Zr2PtIrSi2 (Pmn21)
functional: PBEsol
lowest ω_opt(Γ) (< 0 if imaginary): 89.30 cm^-1
average linear CTE at 300 K: 7.315 ppm/K
average Grüneisen parameter at 300 K: 1.934
heat capacity C_p at 300 K: 138.72 J/(mol K)
entropy at 298.15 K: 175.08 J/(mol K)

ZrNi2As (P6_3/mmc, No. 194)
functional: r2SCAN
energy above hull (E_hull): 72 meV/atom
E_coh per atom: 5.13 eV atom⁻¹
density of states at the Fermi energy: 0.73 per eV per atom
bare linear specific-heat coefficient γ_b: 6.84 mJ/(mol K²)
density: 8.28 g/cm³

Be6SiO8 (P-42m, No. 111)
functional: r2SCAN, quasi-harmonic to first order, at constant pressure, with the electrons' part, if any
constant-pressure heat capacity C_p at 300 K computed with the r2SCAN functional: 200 J/(mol K)

GdCoGe3 (Pmn2_1, No. 31)
functional: PBEsol+DMFT
Sommerfeld coefficient γ: 2.695 mJ/(mol K²)

Y5ZrPt6 (Immm)
functional: r2SCAN
energy above hull (E_hull): 98 meV/atom
E_coh per atom: 6.26 eV atom⁻¹
density of states at the Fermi energy: 0.62 per eV per atom
bare linear specific-heat coefficient γ_b: 17.4 mJ/(mol K²)
density: 11.34 g/cm³
formation energy per atom including spin-orbit coupling: -1.199 eV atom⁻¹

Ag3Au2Zn9 (C2/m)
functional: r2SCAN
energy above hull (E_hull): 66 meV/atom
E_coh per atom: 2.11 eV atom⁻¹
density of states at the Fermi energy: 0.23 per eV per atom
bare linear specific-heat coefficient γ_b: 7.4 mJ/(mol K²)
density: 9.78 g/cm³
formation energy per atom including spin-orbit coupling: -0.064 eV atom⁻¹

K2BeGeS4 (C2, No. 5)
functional: r2SCAN, harmonic
r2SCAN ratio of the top to the bottom of the first phonon gap (1 if gapless): 1.08
zero-point vibrational energy (ZPVE) from the r2SCAN meta-GGA: 40.5 meV/atom
r2SCAN vibrational entropy at 298 K: 260.0 J/(mol K)

a-SiO0.396N1.07
functional: r2SCAN+rVV10
remark: a learned potential made the glass
vibrational contribution to the entropy at 300 K: 1.25 k_B per atom
ZPE: 110 meV/atom

orthorhombic nickel monogermanide (NiGe), -2% uniaxial strain parallel to [001]
functional: PBEsol+DMFT
Sommerfeld coefficient γ: 1.338 mJ/(mol K²)

Ca3As2P (P-62m, No. 189)
functional: r2SCAN+rVV10
C_V at 50 K: 35.4 J/(mol K)
C_V at 100 K: 90.0 J/(mol K)
C_V at 200 K: 129.6 J/(mol K)
C_V at 298 K: 139.8 J/(mol K)
C_V at 600 K: 147.0 J/(mol K)
C_V at 1000 K: 148.8 J/(mol K)

Na2HgF6 (Pnnm, No. 58)
functional: harmonic phonons (r2SCAN, with PBEsol's Born charges)
r2SCAN ratio of the top to the bottom of the first phonon gap (1 if gapless): 1.15
zero-point vibrational energy (ZPVE) from the r2SCAN meta-GGA: 41.6 meV/atom
r2SCAN vibrational entropy at 298 K: 268.2 J/(mol K)
r²SCAN-calculated harmonic lattice heat capacity C_v at 298 K: 198.9 J/(mol K)
C_V per unit volume at 298 K (r²SCAN, harmonic): 2.502 MJ/(m³·K)

BaSrPtAg (Amm2)
functional: r2SCAN
energy above hull (E_hull): 42 meV/atom
E_coh per atom: 3.67 eV atom⁻¹
density of states at the Fermi energy: 0.44 per eV per atom
bare linear specific-heat coefficient γ_b: 4.16 mJ/(mol K²)
density: 7.20 g/cm³
formation energy per atom including spin-orbit coupling: -0.537 eV atom⁻¹

La2AuZn (Fm-3m)
functional: r2SCAN
energy above hull (E_hull): 51 meV/atom
E_coh per atom: 3.75 eV atom⁻¹
density of states at the Fermi energy: 0.71 per eV per atom
bare linear specific-heat coefficient γ_b: 6.72 mJ/(mol K²)
density: 8.37 g/cm³
formation energy per atom including spin-orbit coupling: -0.574 eV atom⁻¹

HfZrTiIr (Imm2)
functional: r2SCAN
energy above hull (E_hull): 96 meV/atom
E_coh per atom: 6.51 eV atom⁻¹
density of states at the Fermi energy: 0.75 per eV per atom
bare linear specific-heat coefficient γ_b: 7.04 mJ/(mol K²)
density: 11.49 g/cm³
formation energy per atom including spin-orbit coupling: -0.551 eV atom⁻¹

EuYbInS4 (Pnma)
functional: r2SCAN+rVV10
energy above hull (E_hull): 4 meV/atom
E_coh per atom: 4.58 eV atom⁻¹
density of states at the Fermi energy: 1.19 per eV per atom
bare linear specific-heat coefficient γ_b: 19.60 mJ/(mol K²)
density: 5.11 g/cm³
formation energy per atom including spin-orbit coupling: -1.800 eV atom⁻¹

Mn3Ni20P6 (Fm-3m, No. 225)
functional: r2SCAN
C_V at 50 K: 142 J/(mol K)
C_V at 100 K: 362 J/(mol K)
C_V at 200 K: 571 J/(mol K)
C_V at 298 K: 644 J/(mol K)
C_V at 600 K: 702 J/(mol K)
C_V at 1000 K: 716 J/(mol K)

Sr2Zn3In4Sn (P-4m2, No. 115)
functional: r2SCAN
energy above hull (E_hull): 51 meV/atom
E_coh per atom: 2.45 eV atom⁻¹
density of states at the Fermi energy: 0.25 per eV per atom
bare linear specific-heat coefficient γ_b: 5.9 mJ/(mol K²)
density: 6.29 g/cm³
formation energy per atom including spin-orbit coupling: -0.371 eV atom⁻¹

Y2HfZrP4 (P2/m)
functional: r2SCAN
energy above hull (E_hull): 18 meV/atom
E_coh per atom: 5.90 eV atom⁻¹
density of states at the Fermi energy: 0.38 per eV per atom
bare linear specific-heat coefficient γ_b: 7.12 mJ/(mol K²)
density: 5.86 g/cm³
formation energy per atom including spin-orbit coupling: -1.668 eV atom⁻¹

Ti3AlB4 (P-6m2, No. 187)
functional: r2SCAN+rVV10, harmonic, at constant volume
r²SCAN-calculated harmonic lattice heat capacity C_v at 298 K: 130.4 J/(mol K)

CaUPd6 (P4/mmm, No. 123)
functional: r2SCAN
energy above hull (E_hull): 0.0 meV/atom
E_coh per atom: 4.68 eV atom⁻¹
density of states at the Fermi energy: 0.32 per eV per atom
bare linear specific-heat coefficient γ_b: 6.00 mJ/(mol K²)
density: 11.01 g/cm³
formation energy per atom including spin-orbit coupling: -0.668 eV atom⁻¹

BaGeAs2 (I-42d, No. 122)
functional: r2SCAN+rVV10
phonon contribution to the entropy (T = 50 K): 28.8 J/(mol K)
phonon contribution to the entropy (T = 100 K): 68.8 J/(mol K)
phonon contribution to the entropy (T = 200 K): 126.0 J/(mol K)
phonon contribution to the entropy (T = 298 K): 163.2 J/(mol K)
phonon contribution to the entropy (T = 600 K): 231.2 J/(mol K)
phonon contribution to the entropy (T = 1000 K): 281.6 J/(mol K)

MgCo6Ga5 (Immm, No. 71)
functional: r2SCAN
energy above hull (E_hull): 21 meV/atom
E_coh per atom: 3.84 eV atom⁻¹
density of states at the Fermi energy: 0.24 per eV per atom
bare linear specific-heat coefficient γ_b: 7.0 mJ/(mol K²)
density: 8.43 g/cm³

ZrNbAlC (P-6m2, No. 187)
functional: PBEsol+DMFT
Sommerfeld coefficient γ: 3.688 mJ/(mol K²)

MnSc2S4 (C2/m, No. 12)
functional: r2SCAN
phonon contribution to the entropy (T = 50 K): 11.9 J/(mol K)
phonon contribution to the entropy (T = 100 K): 49.7 J/(mol K)
phonon contribution to the entropy (T = 200 K): 130.2 J/(mol K)
phonon contribution to the entropy (T = 298 K): 190.4 J/(mol K)
phonon contribution to the entropy (T = 600 K): 305.9 J/(mol K)
phonon contribution to the entropy (T = 1000 K): 393.4 J/(mol K)

MgTi3Pt4 (R-3m, No. 166), constrained to the MgTi3Co4 lattice
functional: PBEsol+DMFT
Sommerfeld coefficient γ: 15.976 mJ/(mol K²)

alpha-ThSi2-type lanthanum disilicide (LaSi2) (I4_1/amd, No. 141)
functional: r2SCAN, harmonic
r2SCAN ratio of the top to the bottom of the first phonon gap (1 if gapless): 1.08
zero-point vibrational energy (ZPVE) from the r2SCAN meta-GGA: 37.7 meV/atom
r2SCAN vibrational entropy at 298 K: 90.3 J/(mol K)

RbCoCrTe3 (P21/m)
functional: r2SCAN+rVV10
energy above hull (E_hull): 40 meV/atom
E_coh per atom: 3.38 eV atom⁻¹
density of states at the Fermi energy: 0.27 per eV per atom
bare linear specific-heat coefficient γ_b: 3.84 mJ/(mol K²)
density: 5.47 g/cm³
formation energy per atom including spin-orbit coupling: -0.533 eV atom⁻¹

hexagonal gadolinium sesquioxide (Gd2O3) (P-3m1, No. 164)
functional: r2SCAN
C_V at 50 K: 22.5 J/(mol K)
C_V at 100 K: 51.5 J/(mol K)
C_V at 200 K: 87.0 J/(mol K)
C_V at 298 K: 104.0 J/(mol K)
C_V at 600 K: 118.5 J/(mol K)
C_V at 1000 K: 122.5 J/(mol K)
lab value: Gd2O3 (Ia-3): heat capacity = 106.7 J/(mol K) (298.15 K, evaluated compilation)

DyCo2In (Pmma, No. 51)
functional: r2SCAN
energy above hull (E_hull): 9 meV/atom
density of states at the Fermi energy: 0.55 per eV per atom
bare linear specific-heat coefficient γ_b: 5.20 mJ/(mol K²)
density: 9.12 g/cm³
total magnetization excluding 4f moments: 0.00 μB per formula unit

Ca4RhAg2 (R-3m, No. 166)
functional: r2SCAN
energy above hull (E_hull): 73 meV/atom
E_coh per atom: 3.04 eV atom⁻¹
density of states at the Fermi energy: 0.46 per eV per atom
bare linear specific-heat coefficient γ_b: 7.49 mJ/(mol K²)
density: 4.29 g/cm³

NaTiO(PO4) (P21/c)
functional: r2SCAN
C_V at 50 K: 17.6 J/(mol K)
C_V at 100 K: 53.6 J/(mol K)
C_V at 200 K: 106.4 J/(mol K)
C_V at 298 K: 136.8 J/(mol K)
C_V at 600 K: 176.0 J/(mol K)
C_V at 1000 K: 190.4 J/(mol K)

Ca2Ni4GaGe3 (P-4m2, No. 115)
functional: r2SCAN
energy above hull (E_hull): 12 meV/atom
E_coh per atom: 4.26 eV atom⁻¹
density of states at the Fermi energy: 0.58 per eV per atom
bare linear specific-heat coefficient γ_b: 13.7 mJ/(mol K²)
density: 6.20 g/cm³